Simulation summary

Task: estimate the PET-OMat, anharmonic (SCPH), on a structure that the potential relaxed and DFT didn't result for Na2PtAs2 [Cmcm] (temperature: 600).
Answer: lowest static frequency in the superlattice at 600 K by SCPH in a learned potential 17 cm⁻¹, static frequency of the softest mode that doubles the cell at 600 K by SCPH in a learned potential 20 cm⁻¹, static frequency of the lowest optical mode at Γ at 600 K by SCPH in a learned potential 35 cm⁻¹, anharmonicity σ, with zero-point motion, at 600 K by SCPH in a learned potential 0.46, volume at 600 K by SCPH in a learned potential 24.05 Å³ per atom and vibrational free energy at 600 K by SCPH in a learned potential -211.2 meV per atom

Q: What does RPBE+D3 give for ordered In0.5Al0.5N [P3m1] (+1% biaxial strain in the (0001) plane)?
A: The theoretical band gap is 1.12 eV.
Experimentally, In0.5Al0.5N (alloy, wurtzite, P63mc) has an optical gap of 2.56 eV (film, sputtered on sapphire, degenerate n-type 10^20-10^21 cm-3, Burstein-Moss shifted).

Q: What does DFT-r2SCAN give for Zn2Mg2LiP3 [Cm]?
A: The density is 3.12 g/cm³, the energy above competing phases is 69 meV/atom and the cohesive energy is 2.85 eV/atom.

Task: estimate the r²SCAN0 result for ErAl3B4O12 [R32].
Answer: energy of formation -3.16 eV/atom

Q: What does DFT-r2SCAN give for Be2SO4F2 [C2]?
A: The static permittivity is 4.4.

Q: What does DFT-PBEsol give for LiAu [P63/mmc]?
A: The theoretical band gap is 0.00 eV.

Q: What does r²SCAN+rVV10 give for PdIBr [I41]?
A: The density is 5.84 g/cm³, the energy above competing phases is 93 meV/atom and the cohesive energy is 2.71 eV/atom.

Q: What does DFT-r2SCAN give for FeCu2Be3 [P4/mmm]?
A: The net moment is 0.35 μB/atom.

Q: What does r²SCAN+rVV10 give for Zr2CN [R-3m]?
A: The energy of formation is -1.58 eV/atom.

Q: What does DFT-r2SCAN give for LuP3O9 [C2221]?
A: The net moment is 0.00 μB/atom.

Task: estimate the PET-OMat-S (machine-learned potential) result for wurtzite ZnSe.
Answer: volume 23.6 Å³/atom
In experiments on it, the volume is 22.39 Å³/atom (diffraction).

Q: What does PBE+rVV10L give for AlCrMo [I4mm] (remark: doubtful: it includes the strain energy of another functional's geometry)?
A: The energy of formation is -0.09 eV/atom.

Task: estimate the r²SCAN+rVV10 result for CsCaAs [P4/nmm].
Answer: volume 36.3 Å³/atom

Task: estimate the DFT-r2SCAN result for double perovskite TiMgNd2O6.
Answer: bulk modulus 166 GPa

Task: estimate the DFT-PBEsol result for TiAu2Cd [Fm-3m].
Answer: shear modulus 30 GPa and Young's modulus 85 GPa

Q: What does Boltzmann equation in PET-MAD, on a structure that the potential relaxed and DFT didn't give for SrMg2As2 [P-3m1] (temperature: 300, grain: 50)?
A: The share of the lattice thermal conductivity that is tunnelling between modes at 300 K by the Boltzmann equation in a learned potential is 1 %, the share of the heat-carrying phonons' scattering that is by four-phonon collisions at 300 K by the Boltzmann equation in a learned potential is 8 %, the free path beyond which half of the heat is carried at 300 K by the Boltzmann equation in a learned potential is 38.3 nm and the mean lattice thermal conductivity in grains of 50 nm at 300 K by the Boltzmann equation in a learned potential is 3.87 W/(m K).